Calculated properties

When Y3Fe2Co7 (R-3m, no. 166) is calculated with DFT (r2SCAN), the net moment is 1.18 μB/atom.
When SnSi3Ge6 (Cm, no. 8) (+3.38% shear strain between [010] and [100]) is calculated with CAM-B3LYP, the lowest optical phonon at the zone centre (negative if imaginary) is 79.97 cm⁻¹.
When HgC3NH4Br2 (P-1, no. 2) is calculated with r²SCAN+rVV10, the field gradient Vzz (N) is -8.31 ×10²¹ V/m², the field gradient's asymmetry (N) is 0.44, the quadrupole coupling size (N) is 4.10 MHz and the highest NQR line (N) is 3.53 MHz.
We ran rSCAN on BeSiAs2 (Pmn21, no. 31) (remark: doubtful) and found that its hole mass (harmonic mean over directions) is 0.409 m_e.
When Sr2GaAsTe5 (Cmc21, no. 36) is calculated with r²SCAN+rVV10, the electrons per atom (filled shells, As 4p) is 2.9, the band centre from the valence band top (filled shells, As 4p) is -3.83 eV, the electrons per atom (filled shells, Te 5s) is 1.8, the band centre from the valence band top (filled shells, Te 5s) is -10.61 eV, the electrons per atom (filled shells, Te 5p) is 4.7 and the band centre from the valence band top (filled shells, Te 5p) is -2.06 eV.
We ran DFT (r2SCAN) on AgRhTe2 (R3m, no. 160) (remark: the crystal is unstable) and found that its energy given off on taking up solid S is 1.46 eV per S atom.
When ZnInGa6 (Pmm2, no. 25) is calculated with DFT (r2SCAN), the states at the Fermi level is 0.34 per eV per atom.
Experimentally, CuInTe2 (I-42d) has a volume of 29.33 Å³/atom (diffraction). When CuInTe2 (P-3m1, no. 164) (no spin) is calculated with r²SCAN+rVV10, the volume is 30.4 Å³/atom.
We ran HISS on Ca2La4PdPt5 (I4/mmm) and found that its volume is 23.8 Å³/atom.
When C7H13CoN6 (P21/m, no. 11) is calculated with r²SCAN+rVV10, the elastic constant (C46) is -1.5 GPa.
When MgCd2Se3 (P3m1, no. 156) is calculated with revM11, the theoretical smallest direct gap is 6.254 eV.
When Ca2FeTaO6 (P21/c, no. 14) is calculated with r²SCAN+U, the mean Bader basin volume (Ca) is 11.4 Å³, the mean Bader basin volume (Fe) is 7.5 Å³, the mean Bader basin volume (Ta) is 8.8 Å³ and the mean Bader basin volume (O) is 13.0 Å³.